Simulation summary

## monoclinic NbTi5O12 (space group C2/m, monoclinic)
DFT (r2SCAN) results
remark: the magnetic order is undecided
maximum local magnetic moment: 0.13 Bohr magnetons
μ0M: 0.06 T
absolute value of the spin polarization at EF: 75 %
energy advantage of parallel spin alignment over the best alternative arrangement: 3 meV per magnetic atom

## half-Heusler CdLiN (space group F-43m, cubic)
DFT (PBEsol) results
remark: without LO-TO splitting
highest-frequency Γ mode without LO–TO splitting: 339 1/cm

## fcc calcium metal (space group Fm-3m, cubic)
DFT (PBEsol) results
cell volume per atom: 40.6 A^3/atom
observed: volume 43.93 Å³/atom (298 K, diffraction)

## As4Te3S3 (space group P21)
r²SCAN+rVV10 results
density: 4.76 g/cm^3
formation energy with respect to competing phases: 14 meV/atom
atomization energy per atom: 2.98 eV/atom